DFT results

monoclinic AgSbCl₆ (C2/m) / r²SCAN+rVV10 / electron mass 12° off the c-axis 1.0 mₑ / electron effective mass m_e* along the b direction 2.3 mₑ / m_n* at 12° to the bc-plane normal 3.4 mₑ
trigonal CsGeAsCl₆ (P312) / r²SCAN+rVV10 / energy above hull (E_hull) 156 meV atom⁻¹ / atomisation energy per atom 2.93 eV/atom / ρ 2.76 g/cm3
monoclinic Co₃AlO₆ (C2/m) / r²SCAN+U / saturation magnetization 0.72 T / spin polarization at the Fermi level -100 %
LaMn3AlN4 (Pmm2) / r²SCAN / V/N 12 Å^3/atom
GeS2 (Fdd2), -0.8% uniaxial strain along [010] / HSE06 / V/N 29 Å^3/atom; vs observed: unstrained GeS2 (Fdd2): volume 24.82 Å³/atom (diffraction)
YPt4Al (Cmmm) / r²SCAN / C11 280 GPa / C12 123 GPa / C13 138 GPa / C22 292 GPa / C23 121 GPa / C33 346 GPa
tetragonal PtCuAu₂ (P4/mmm) / r²SCAN / intensity reflection coefficient at 450 nm 54 % / intensity reflection coefficient at 550 nm 60 % / intensity reflection coefficient at 633 nm 63 % / intensity reflection coefficient at 650 nm 64 %
monoclinic Ba₂Bi₂CuZnF₁₄ (C2/c) / r²SCAN shifted to the HSE06 gap / direct optical absorption onset E_onset at 1 μm⁻¹ 7.17 eV / calculated excess of the optical onset over the energy gap 2.35 eV / direct optical absorption onset E_onset at 10 μm⁻¹ 8.37 eV / direct contribution to the absorption coefficient at 589 nm 0.00 per μm / theoretical maximum power conversion efficiency of a 0.5 μm thick solar cell from direct absorption 0.0 %
monoclinic KCeVWO₆ (Cm) / r²SCAN+U / average electron effective mass 1.60 mₑ
hexagonal YScRu (P6̄2m) / r²SCAN / interband imaginary permittivity ε″ at 0.5 eV 82 / interband imaginary permittivity ε″ at 0.75 eV 52 / interband imaginary permittivity ε″ at 1 eV 51 / interband imaginary permittivity ε″ at 1.25 eV 29 / interband imaginary permittivity ε″ at 1.5 eV 26 / interband imaginary permittivity ε″ at 2 eV 26
tetragonal BaCo₂Sn₂ (I4/mmm) / PBEsol / lowest optical-branch frequency at the BZ center (negative for an imaginary mode) 60.58 cm-1
Pd8InBi2 (Immm) / r²SCAN / electron occupation of the 4d subshell per palladium atom 9.4 / palladium 4d band centre (filled states only, Fermi level at zero) -2.80 eV / electron occupation of the 5s subshell per indium atom 1.1 / indium 5s band centre (filled states only, Fermi level at zero) -6.45 eV / electron occupation of the 5p subshell per indium atom 2.0 / indium 5p band centre (filled states only, Fermi level at zero) -3.72 eV
Pm-3m TmIn3(110) on Pnma YScO3(100) / r²SCAN+rVV10 (remark: this method failed a lab check: work of separation) / interfacial work of separation 1.43 J/m2
hexagonal WAl₅ (P6₃22) / HSE06 with spin–orbit coupling / Seebeck coefficient α at room temperature without doping 0 uV/K / Seebeck coefficient α at 600 K without doping 0 uV/K
cubic Y₃MgN (Pm3̄m) / r²SCAN / ρ 4.36 g/cm3 / energy relative to the most stable decomposition products 2 meV atom⁻¹ / atomisation energy per atom 4.60 eV/atom / total DOS at the Fermi energy 0.78 per eV per atom
trigonal CdZnTe₂ (P3m1), Te-on-Cd antisite defect (Te_Cd), in the growth that favours it most / r²SCAN+rVV10 with HSE06 band edges (remark: further charges may be stable) / defect formation energy E^f for a mid-gap Fermi level 1.55 eV
monoclinic hafnium oxide, Sr–Sr defect pair (Sr_Hf–Sr_Hf) / HSE06 (remark: the host may rearrange around Sr_Hf–Sr_Hf(-2)) / (2-/4-) defect level above the top of the valence band 2.18 eV / (2-/4-) defect level below the bottom of the conduction band 3.51 eV
BaCo4Ge6 (I-42m) / r²SCAN / electron occupation of the 4p subshell per germanium atom 2.8 / germanium 4p band centre (filled states only, Fermi level at zero) -3.60 eV
wurtsalt ZnZrN₂ (112̄0), 6.5 Å film / r²SCAN / VBM depth below vacuum 4.5 eV
Ge₃₂Se₆₃S₅ glass / r²SCAN+rVV10 (remark: a learned potential made the glass; this method failed its lab check; its conductivities tend to be low) / diffuson thermal conductivity (Allen-Feldman) at room temperature 0.152 W/mK / 300 K thermal diffusivity 0.120 mm²/s
PbO (Pnma) / r²SCAN+rVV10 / Bader volume averaged over Pb sites 24.0 Å³ / Bader volume averaged over O sites 13.5 Å³
rhombohedral CdInPSe (R3m), substitutional Sn impurity at the In site (Sn_In) / DD-RSH-CAM / (+/0) defect level above the top of the valence band 1.55 eV / donor ionization energy (+/0) 0.01 eV
monoclinic Cu₃NiCl₈ (C2/m) / r²SCAN+U+rVV10 / electron effective mass m_e* along the b direction 1.2 mₑ / effective electron mass at 14° to the a direction 32 mₑ
orthorhombic ZrNb₇Ni (Imm2) / r²SCAN+rVV10 / average DOS within approximately ±0.4 eV of the Fermi level 1.020 states/eV per atom